At the r²SCAN+rVV10 level, CsCa2Br5 (I4/mcm) shows a density ρ of 4.04 g/cm3, an E_compound − E_competing phases of 34 meV/atom and an E_coh of 3.81 eV atom⁻¹.
According to r²SCAN+rVV10, Li7AuN2 (Cmmm) has a volume per atom of 13 Å³/atom.
As measured, Zr2Ni (I4/mcm) has a = 6.509, c = 5.259 Å (303 K, powder XRD) and a density of 7.234 g/cm³ (single crystal, 293 K). At the DFT (PBEsol) level, intermetallic Zr2Ni (No. 140) shows a lattice parameter a of 6.421 Å, a unit cell dimension c of 5.150 Å, a density ρ of 7.543 g/cm3 and a ⟨dNN⟩ of 2.676 Å.
Experimentally, LuAlO3 (Pnma) has a refractive index of 1.94 (298 K, Ce-activated). At the an independent-particle absorption spectrum (r²SCAN, shifted to HSE06's gap) level, the lutetium aluminum oxide LuAlO3 (No. 161) shows a photon energy at which the absorption coefficient reaches 1 μm⁻¹ of 7.11 eV, an independent-particle electronic dielectric constant of 3.73, a static birefringence Δn (IPA) of 0.038, a long-wavelength refractive index (IPA) of 1.93, a refractive-index anisotropy Δn at 589 nm (when below the direct energy gap) of 0.038 and a refractive index at 589 nm (for photon energies below the direct gap) of 1.95.
According to DFT (PBEsol), delta-TiCu has a lowest zone-center optical phonon frequency (negative if imaginary) of 202.6 cm-1.
Measurements on SiO2 (amorphous) find a surface ionisation energy of 9.4 eV. According to DFT-LDA, the (0 0 1) face of moganite (SiO2) (3.4 Å thick film) has a surface IP of 8.9 eV.
According to PET-OMat-S (machine-learned potential), TaNbAl2 (Fm-3m) has a lowest zone-center optical phonon frequency (negative if imaginary) of 64.28 cm-1.
At the hybrid DFT (HSE06) level, HgBO2 (No. 5) shows a calculated smallest direct gap of 4.50 eV.